Calculations on GeC7 [P-43m] with HSE06 hybrid DFT (remark: doubtful: it includes the strain energy of another functional's geometry) yield an alloy formation energy referenced to the Fd-3m phases of germanium and carbon of 735.4 meV per atom.
With r2SCAN meta-GGA, we obtain for a neutral vacant Sr site in antiferrodistortive STO (Sr-rich conditions) a formation energy of the unrelaxed defect of 10.43 eV and a change in net magnetic moment of 0.0 μB.
Calculations on HgTeO2F2 [Cmcm] with r2SCAN meta-GGA yield a ρ of 6.72 g/cm³, a decomposition energy (negative if stable) of -8 meV per atom and a cohesive energy of 3.09 eV per atom.
Calculations on C4H6CdO2S4 [C2/c] with r²SCAN with spin–orbit coupling yield a r²SCAN bandgap including SOC of 2.58 eV.
Calculations on MnPt5 [C2/m] with r2SCAN meta-GGA yield an average Mn Bader charge of 1.05 e and an average Pt Bader charge of -0.21 e.
With r²SCAN+rVV10, we obtain for Gd2Ag2TeSe3 [Cm] a volume of 25.9 Å³/atom.
Calculations on the interface of lead titanate with La0.5Y0.5ScO3 on a (001) La0.5Y0.5ScO3 substrate with a dielectric-dependent hybrid with spin–orbit coupling yield a valence band offset of PbTiO3 with respect to La0.5Y0.5ScO3 of 1.126 eV, a calculated bandgap of PbTiO3 of 2.358 eV and a calculated bandgap of La0.5Y0.5ScO3 of 6.313 eV.
Calculations on Mo2Be3B2 [C2/m] with r2SCAN meta-GGA yield a formation enthalpy of -0.35 eV per atom.
Calculations on Bi2SeS2 [Immm] with r²SCAN+rVV10 yield an effective mass of holes in the b direction of 0.13 m_e, a c-axis hole mass m_h,c of 0.79 m_e and a m*_h,a of 0.84 m_e.
Calculations on CaMgAu4In2(11-20) surface [R-3m] (4.8 Å slab) with r2SCAN meta-GGA (remark: doubtful) yield a DOS within ~0.2 eV of E_F of 0.311 states/eV per atom.
With r2SCAN meta-GGA, we obtain for Mg2NiZn2 [C2/c] a partial DOS of Ni 3d states at E_F per eV and Ni atom of 0.42 and a partial DOS of Zn 3d states at E_F per eV and Zn atom of 0.007.
Calculations on C20H24N2O6 [P-1] with HSE06 hybrid DFT yield a calculated energy gap of 2.86 eV.
With r²SCAN+rVV10, we obtain for K2AgPS4 [P-1] a pressure derivative of the band gap of -63.4 meV/GPa, a calculated V(dE_g/dV) of 1.45 eV and a K of 22.9 GPa.
Calculations on β-bismuth arsenate with HSE06 hybrid DFT yield a volume of 12.6 Å³/atom. Experiment gives BiAsO4 (I41/a) a volume of 12.58 Å³/atom (diffraction).
With r²SCAN with spin–orbit coupling, we obtain for Bi2O2S [Pnnm] (remark: The undoped crystal's own electrons and holes change the coefficient by 10 μV/K or more up to 10¹⁸ per cm³ at 900 K, and the second set's often at heavier doping and lower temperature too. Those values hang on the gap, and on giving electrons and holes the same relaxation time. r2SCAN usually makes a gap too narrow. HSE06 gives these bands a gap of 1.25 eV) a thermopower S (undoped, T = 600 K) of -476 μV K⁻¹ and a thermopower S (undoped, T = 900 K) of -316 μV K⁻¹.
Calculations on MgHgSi [F-43m] with r2SCAN meta-GGA yield a net magnetization of 0.00 Bohr magnetons per atom.
With r2SCAN meta-GGA, we obtain for Fr2In3 [I4/mmm] a color coordinate L* of 80, an a* coordinate in CIELAB color space of -1, a CIE b* of 4 and a chroma (C*_ab) of 4.
Calculations on Au4In7Pd [P-43m] with DFT (PBEsol) yield a lowest zone-centre optic mode frequency (negative when imaginary) of 14.37 cm-1.
Calculations on MgRu2P2 [I4/mmm] with r2SCAN meta-GGA yield a shear modulus of 73.7 GPa, an E-modulus of 193 GPa, a Poisson's ratio of 0.31, a ρ of 6.48 g/cm³, a K of 171 GPa and a universal elastic anisotropy index of 1.2.
With r2SCAN meta-GGA, we obtain for Ti4C3N [R-3m] a ρ_a(300 K) of 12 μΩ·cm and a c-axis resistivity at 300 K of 20 μΩ·cm.
Calculations on ScZr2Zn6 [P6/mmm] with r2SCAN meta-GGA yield an average Sc Bader charge of 1.53 e, an average Zr Bader charge of 1.36 e and an average Zn Bader charge of -0.71 e.
With HISS, we obtain for BaSrSe2O6 [R-3] a calculated energy gap of 6.48 eV.
Calculations on CaMnOSe [Pnma] with HSE06 hybrid DFT yield a calculated direct gap E_g^dir of 3.24 eV.
Calculations on Fr3AlGe2O7 [C2/c] with r2SCAN meta-GGA yield an average Bader volume of Fr of 39.7 Å³, an average Bader volume of Al of 3.5 Å³, an average Bader volume of Ge of 7.9 Å³ and an average Bader volume of O of 17.9 Å³.